Reported measurements

## KIO4 (I41/a, Z = 4, single crystal, 150 K, single-crystal X-ray diffraction)
Experimental results
unit cell volume: 406 Å³